Simulation summary

r²SCAN gives the (Ga_{Al}–O_{N}) defect complex in AlN (aluminium nitride) a transition level ε(+/-) measured from the VBM of 3.98 eV. r²SCAN predicts that tetragonal Ga2GeN4Zn in I-42m has an ε(0) of 10. r²SCAN+rVV10 with HSE06 band edges gives an IrO2 (110)/SrNiF6 (11-20) Schottky contact (remark: this method failed a lab check: a barrier's change between two metals on one substrate) an n-type Schottky barrier height of 0.56 eV and a p-type Schottky barrier height of 3.28 eV. r²SCAN predicts that the (22-3) surface of Zr5Al13Ge2 in C2/m has a γ_surf of 1.5 J/m2. r²SCAN predicts that orthorhombic IrLa2Si in Amm2 has an unscreened free-electron (Drude) plasma energy of 3.01 eV, a smallest principal value of unscreened ħω_p of 1.75 eV, an energy of the lowest-lying plasmon of 13.09 eV, a percentage of solar radiation absorbed by an opaque slab of 44 %, a T_vis of a 10 nm film of 25 % and a hyperbolic window width of 0.00 eV. r²SCAN+rVV10 predicts that triclinic Cl2Re3S4Tl in P-1 has an electron effective mass of 3.40 m0. r²SCAN gives monoclinic Ga2GeMn2 in C2/m a density of states at the Fermi energy of 0.34 per eV per atom. r²SCANh gives rock-salt ytterbium(II) sulfide a theoretical minimum direct band gap of 0.25 eV. PBEsol+DMFT at 600 K with a fixed double counting gives hexagonal CoGe3Pd5 in P-62m (double counting: fixed, bands: pbesol, kelvin: 600) a spectral weight on magnetic ions normalised to the total at the poorer edge of the DMFT energy gap, assigned 0 if there is no gap or a broad band sets it of 0.00 %. r²SCAN predicts that CuMgZnF6 in P42nm has a convex hull distance ΔE_hull of 24 meV per atom, a cohesive energy per atom of 4.10 eV per atom and a volumetric mass density of 4.42 g/cm³. HSE06 predicts that Ba2PtSb2 in C2/m has a theoretical Eg (with SOC) of 0.00 eV. HSE06 predicts that orthorhombic Ca2H2O5Si in Pbca has a theoretical minimum direct band gap of 6.50 eV and a theoretical Eg (with SOC) of 6.50 eV. r²SCAN predicts that tetragonal IrNb2Ni2 in P4/mbm has an ε″ (interband, 3 eV) of 30 and an ε″ (interband, 5 eV) of 12. r²SCAN+rVV10 shifted to the HSE06 gap predicts that C2H6Se2 in Fdd2 has a zero-frequency electronic refractive index of 1.92, an ε∞ of 3.68, a 589 nm refractive index of 2.00, a zero-frequency electronic birefringence Δn(0) of 0.386, an optical anisotropy Δn (589 nm) of 0.499 and a V-number of 13. r²SCAN+rVV10 gives the ZrSiS–single-layer phosphorene interface an unrelaxed interfacial cleavage energy of 0.307 J/m2, a vertical distance between the monolayer and the surface of 3.32 Å, a work function Φ of the contact of 4.82 eV and a shift of the vacuum level caused by the 2D overlayer of -0.0409 eV. PET-OMat-S (machine-learned potential) gives Hf2VNi3 in R-3m a single-crystal elastic constant C44 of 47.45 GPa, a Poisson's ratio νH in the Hill approximation of 0.314, a longitudinal wave velocity of the polycrystalline aggregate of 4.654 km s⁻¹, a vt (polycrystal) of 2.425 km s⁻¹ and a θD from the mean sound velocity of 332.3 K. r²SCAN+rVV10 gives orthorhombic BiInTe in Pnma (T = 600 K) a lattice contribution to the thermal conductivity along a within one grain of size 100 nm of 0.68 W m⁻¹ K⁻¹, an intragrain lattice thermal conductivity along b for a grain size of 100 nm of 1.4 W m⁻¹ K⁻¹ and a lattice thermal conductivity along the c axis within a single 100 nm grain of 0.42 W m⁻¹ K⁻¹. r²SCAN predicts that monoclinic BaO8P2Y in C2/m (remark: without LO-TO splitting) has an ω_max(Γ) of 1082 cm-1. Experimentally, CrC6O6 (Pnma) has a volume of 15.90 Å³/atom (diffraction). BLYP predicts that orthorhombic CrC6O6 (hexacarbonylchromium(0)) in Pnma (remark: it relaxed far from the starting structure) has a cell volume per atom of 53 Å³ per atom. r²SCAN+rVV10 gives a MgO (100)/MgSe (100) junction a work of separation W_sep of 0.457 J/m2, a d_min (film–substrate) of 2.05 Å and an interface dipole potential step ΔV of -0.679 eV. When MoSi2 (I4/mmm) is measured, the bulk modulus is 188.7 GPa (tetragonal, 298 K, sample density 5.966 g/cm3, about 95% dense). PET-MAD, Reuss's bound at 300 K, on a structure that the potential relaxed and DFT didn't predicts that α-moly disilicide has a bulk elastic modulus of 181 GPa. HSE06 predicts that rhombohedral CdMgSSe in R3m ((0001) biaxial strain, ε∥ = +1.5%, ε⊥ = 0) has a theoretical direct band gap of 2.136 eV. In experiments on Mg2GeO4 (Fd-3m), the volume is 10.01 Å³/atom (diffraction). HISS gives Mg2GeO4 in Fd-3m a cell volume per atom of 10 Å³ per atom. r²SCAN+rVV10 predicts that monoclinic K4P2S6 in P21/c has a shear modulus of elasticity of 10.0 GPa, a Young modulus of 25.2 GPa, a Poisson ratio (ν) of 0.26, a volumetric mass density of 2.11 g/cm³, a bulk modulus of elasticity of 17.3 GPa and a universal anisotropy factor AU of 0.74. r²SCAN+rVV10 predicts that La2Y3Se4 in Immm has a shortest Y–Se bond length of 2.83 Å and a shortest La–Se bond length of 2.98 Å. r²SCAN gives tetragonal BaPtSn3 in I4mm an average vacancy-set energy of 1.29 eV. optB88-vdW predicts that trigonal NiO4Pt in P-3m1 (-1% [0001] uniaxial strain) (remark: doubtful: the gap is so narrow that the bands may be inverted) has a hole effective mass mh* harmonically averaged over directions of 2.645 m0. PBEsol predicts that InAl4PAs4 in R3m has a lowest Γ-point phonon frequency excluding acoustic modes (imaginary reported as negative) of 39.65 cm-1. r²SCAN+rVV10 predicts that a PdHg (101)/SrZnF4 (101) junction has a d_min (film–substrate) of 2.31 Å and an interface dipole potential step ΔV of -0.61 eV. r²SCAN+U predicts that triclinic Co3O14P4 in P-1 has a convex hull distance ΔE_hull of 87 meV per atom and a volumetric mass density of 3.30 g/cm³. r²SCAN+rVV10 predicts that rhombohedral Cs4Dy3HoSe8 in R-3m has a convex hull distance ΔE_hull of 3 meV per atom and a volumetric mass density of 5.95 g/cm³. r²SCAN+D3(BJ) predicts that trigonal GeS3SnTe in P3m1 has a lowest Γ-point phonon frequency excluding acoustic modes (imaginary reported as negative) of 26.60 cm-1.